Q: What does PET-OMat-S (machine-learned potential) give for YAlN2 [P3m1] (-1% isotropic strain within the (0001) plane)?
A: The cell volume per atom is 14.3 Å3/atom.

Q: What does r²SCAN give for PtGeSe [Pmn21]?
A: The cell volume per atom is 19.2 Å3/atom.
Measurements on PtGeSe (Pca21) find a volume of 18.24 Å³/atom (diffraction).

Task: estimate the r²SCAN result for Na2TiTeO6 [R-3].
Answer: computed Eg^dir 3.21 eV

Task: estimate the LDA result for B2 ZrRu [Pm-3m].
Answer: bulk elastic modulus 209 GPa

Task: estimate the r²SCAN result for Ba2BiF [C2/c].
Answer: cell volume per atom 35.6 Å3/atom

Q: What does PBE give for NiCuAl [P3m1]?
A: The lowest ω_opt(Γ) (< 0 if imaginary) is 104.8 cm-1.

Q: What does HSE06@PBE give for greenockite (CdS) (+1% isotropic strain within the (10-10) plane)?
A: The computed smallest direct gap is 2.045 eV.
As measured, unstrained CdS (P63mc) has a band gap of 2.4 eV (bulk).

Q: What does HSE06+D3 give for KC2N3 [C2/m]?
A: The formation energy from the elements is -0.21 eV atom⁻¹.

Q: What does r²SCAN give for Cr2Be3Si [Cmcm] (no spin)?
A: The computed bandgap energy is 0.00 eV.

Task: estimate the r²SCAN result for Tl2ThF6 [P-62m].
Answer: formation energy from the elements -3.35 eV atom⁻¹

Task: estimate the r²SCAN result for Sc2FeH2 [I4/mmm].
Answer: cell volume per atom 12.5 Å3/atom

Task: estimate the r2SCAN+U result for CrReO4 [C2/m].
Answer: crystal density 8.13 g/cc and energy above the convex hull of competing phases 0 meV per atom

Q: What does r²SCAN give for TiSiO4 [P6_3mc]?
A: The formation energy from the elements is -3.09 eV atom⁻¹.

Task: estimate the r²SCAN result for Sr2BiNbO6 [R3].
Answer: magnetic moment per atom 0.00 μB per atom

Q: What does PBEsol give for Zn2STe [R3m]?
A: The arithmetic mean of the Voigt and Reuss shear moduli is 27.18 GPa, the E_VRH is 70.81 GPa, the second-order elastic constant C11 is 101.0 GPa, the second-order elastic constant C12 is 39.40 GPa and the second-order elastic constant C13 is 35.67 GPa.

Task: estimate the PBE+D3(BJ) result for AuIn [R-3m] (remark: doubtful: it includes the strain energy of another functional's geometry).
Answer: formation energy from the elements -0.10 eV atom⁻¹
In the lab, AuIn (phase not stated) shows a formation enthalpy of -10.8 kcal/mol (298.15 K).